DFT results

1. monoclinic K3NaO7V2 (C2/m): r2SCAN+rVV10 density 2.89 g/cm³, energy above competing phases -18 meV/atom, cohesive energy 5.09 eV/atom
2. tetragonal As2BaCs4 (P4_2/mcm): r2SCAN+rVV10 formation energy -0.70 eV/atom
3. zinc-blende GeC (F-43m): PBE+D3 calculated band gap 1.79 eV
4. Mn2Fe2N (P4/mmm): DFT-PBE density 7.26 g/cm³, energy above competing phases 79 meV/atom, cohesive energy 4.67 eV/atom, states at Fermi level 0.66 per eV per atom
5. C (Fd-3m), -0.8% biaxial strain in the (001) plane: PET-OMAD-S (machine-learned potential) energy relative to the unstrained cell 2.490 meV/atom, mean in-plane stress, positive in tension -8.882 GPa
6. rhombohedral MnRh2Si (R-3m): DFT-r2SCAN largest atomic moment 3.94 μB, magnetisation 0.00 T, size of the spin polarisation at Fermi level 0.0 %, lead of parallel spins over the best other order -73 meV per magnetic atom
7. Li2SiF6 (P312): DFT-r2SCAN static dielectric constant 6.9
8. α-Hf: DFT-PBE density of states within about 0.2 eV of the Fermi level 0.781 states/eV per atom, mean Fermi velocity 4.002 10⁵ m/s
9. tetragonal NbP (I4_1md): PET-OMAD-S (machine-learned potential) (remark: without LO-TO splitting) highest zone-center phonon frequency 373 cm-1; vs expt.: highest zone-centre phonon = 391 cm⁻¹ (single crystal, Raman at room temperature)
10. orthorhombic AlPd2Sr2 (Fdd2): DFT-r2SCAN density 5.59 g/cm³, energy above competing phases -26 meV/atom, cohesive energy 3.76 eV/atom, states at Fermi level 0.54 per eV per atom
11. tetragonal KO6SrTa2 (P4/mmm): r2SCAN+rVV10 density 7.58 g/cm³, energy above competing phases 3 meV/atom, cohesive energy 6.80 eV/atom, states at Fermi level 0.17 per eV per atom
12. MAX-phase CGaTi2: DFT-PBEsol density of states within about 0.2 eV of the Fermi level 0.332 states/eV per atom
13. cubic AgBr4Li3 (Pm-3m): PET-OMAD-S (machine-learned potential) shear modulus (Hill average) 14.73 GPa, Young's modulus (Hill average) 38.83 GPa, highest zone-centre vibration of the computed cell 156.0 cm⁻¹, energy of mixing from AgBr and LiBr in the Fm-3m structure 10.35 meV/atom, Poisson's ratio (Hill average) 0.318, longitudinal speed of sound in a polycrystal 3.543 km/s
14. orthorhombic S3SnSr (Pnma): r2SCAN+rVV10 volume 22.6 Å³/atom
15. MnB2O4 (Pc): r2SCAN+U net magnetic moment 0.00 μB/atom
16. monoclinic Nb3O10Pb2Rb (Pc): DFT-r2SCAN density-of-states mass of the electrons 1.41 mₑ, electron mass in the lightest direction 0.42 mₑ, electrons' distance to the next band at their edge 0.02 eV, density-of-states mass of the holes 2.00 mₑ, hole mass in the lightest direction 0.57 mₑ, holes' distance to the next band at their edge 0.00 eV